r2SCAN+U shifted to the HSE06 gap run on BaCo2V2O8 [R-3] finished: zero-frequency electronic refractive index = 2.11, electronic dielectric constant = 4.44, optical constant n at 589 nm = 2.18, birefringence Δn at long wavelengths = 0.011, optical birefringence at 589 nm = 0.001, Abbe number Vd = 20
HSE06 hybrid DFT run on F6SrTe [#12] finished: calculated energy band gap = 4.93 eV
r2SCAN+rVV10 run on Br2Cl3FK6 [#12] finished: E_form = -2.25 eV per atom
HSE06 hybrid DFT run on Co8MoNb2Ta [#156] finished: near-Fermi-level density of states (DOS, window half-width ≈ 0.4 eV) = 0.485 states/eV per atom, spin polarization near EF = -6.05 %, maximum local spin moment = 2.223 μB
r2SCAN meta-GGA run on monoclinic HfO2 [P21/c], In on Hf's site next to Mg on Hf's site (remark: the host may rearrange around In_Hf–Mg_Hf(0)) finished: trap level Et − Ev (0/-) = 0.36 eV
M08-SO run on chalcopyrite zinc tin arsenide, -1.6% uniaxial strain along [001] finished: calculated direct band gap = 1.897 eV; vs measured: unstrained ZnSnAs2 (I-42d): band gap 0.7 eV (polycrystal, thermal gap from Arrhenius slope of high-temperature conductivity)
r2SCAN meta-GGA run on sulvanite-type copper tantalum sulfide (remark: signs depend on the cell's orientation) finished: piezo constant e14 = -0.10 C/m2
GGA-PBEsol run on ordered In0.5Al0.25Ga0.25Se [#1], -1.6% biaxial strain in the (001) plane finished: volume = 25.3 Å³ per atom
r2SCAN meta-GGA run on Rh3Sc [#221] finished: calculated energy band gap = 0.00 eV
r2SCAN+rVV10 run on C14H9BrO3S [P21] finished: volume = 10.7 Å³ per atom
GGA-PBEsol run on CdK2S4Si [#121] finished: hole effective mass mh* harmonically averaged over directions = 1.473 m0
r2SCAN meta-GGA run on Ag3Al [#146] finished: DOS at the Fermi level = 0.16 per eV per atom
r2SCAN+rVV10 run on Rb3SmEr2S6 [C2/m] finished: Rb 4p orbital occupancy per atom = 6.0, band center ε_4p − E_VBM of occupied Rb states = -10.14 eV, Sm 5d orbital occupancy per atom = 1.8, Er 5d orbital occupancy per atom = 1.8, S 3p orbital occupancy per atom = 4.9, band center ε_3p − E_VBM of occupied S states = -1.43 eV
r2SCAN+U run on sodium ferrate(V) (Na3FeO4) [#13] finished: volume = 11.0 Å³ per atom
r2SCAN+rVV10 run on C16H16ClNO3 [#4] finished: conduction-band effective mass at 6° from the a axis = 3.7 m0, me* (6° from c*) = 44 m0
r2SCAN+rVV10 run on Ba3S6UV [#167] finished: mh* (ab plane) = 22 m0, c-axis hole effective mass = 23 m0
r2SCAN+U run on CaAg2CoF6 [P21/c] finished: E_above_hull = 36 meV atom⁻¹, D_calc = 5.17 g/cm³
r2SCAN meta-GGA run on LaInTeO6 [P-31c], at 600 K finished: phonon frequency at which cumulative κ_lat reaches 50% of the total = 57 cm⁻¹, phonon frequency at which cumulative κ_lat reaches 90% of the total = 183 cm⁻¹
HSE06 hybrid DFT run on wurtzite AlN [P63mc], Be on Al's site next to S on N's site finished: M_tot (q = +1) = 1 μB, M_tot (q = 0) = 0 μB
r2SCAN meta-GGA run on Al4B6O15 [R3], at 300 K finished: lattice thermal conductivity along the a axis = 11 W/(m K), lattice thermal conductivity along [010] = 11 W/(m K), κL along c = 24 W/(m K)
r2SCAN+rVV10 run on Bi4CuLa2 [#115] finished: DOS at the Fermi level = 0.42 per eV per atom
r2SCAN with HSE06 band edges run on As5Co5Ta4 [#82], Si substitutional on As, site 8g at 0.09 0.21 0.75 (remark: further charges may be stable) finished: N_unpaired (q = +1) = 2, N_unpaired (q = 0) = 1, N_unpaired (q = -1) = 0.00
r2SCAN meta-GGA run on Br6CsPbSb [#149] finished: calculated energy band gap = 3.09 eV
r2SCAN meta-GGA run on BaCuO7Te2 [#40] finished: largest local moment = 0.67 μB, magnetic polarization J = 0.00 T, min(E_non-FM) − EFM = -19 meV per magnetic atom
HSE06 hybrid DFT run on AlAu4Y5 [#123], (110) surface plane, 10.1 Å film (remark: doubtful: it includes the strain energy of another functional's geometry) finished: E_surf = 1.09 J/m^2
DD-PBE0 run on lithium hexafluorohafnate (Li2HfF6) [#162] finished: calculated direct band gap = 13.01 eV
r2SCAN meta-GGA run on AsCaO6Ta [#163] finished: electronic dielectric constant = 3.76, ionic dielectric constant = 10.7, optical refractive index = 1.94, optical birefringence = 0.295, R (below Eg) = 0.102, electronic polarizability = 12.8 Å³ per formula unit
HSE06 hybrid DFT run on VPd5Au2 [I4/mmm], (100) surface, 9.8 Å film finished: near-Fermi-level density of states (DOS, window half-width ≈ 0.2 eV) = 0.286 states/eV per atom, spin polarization near EF = 24.74 %, maximum local spin moment = 1.969 μB
HSE06 hybrid DFT run on niobium dioxide (NbO2) [#61] finished: E_form = -2.51 eV per atom; vs measured: NbO2 (I41/a): formation enthalpy -190 kcal/mol (298 K)
r2SCAN meta-GGA run on Ti2S3 [P-31c] finished: bulk modulus B0 = 85 GPa
r2SCAN+U run on AsBiMn2O6 [#62] finished: bulk modulus B0 = 90 GPa
r2SCAN meta-GGA run on GaNiV [#194] finished: elastic constant C11 = 303 GPa, elastic constant C12 = 122 GPa, elastic constant C13 = 86.8 GPa, elastic constant C33 = 234 GPa, elastic constant C44 = 57.2 GPa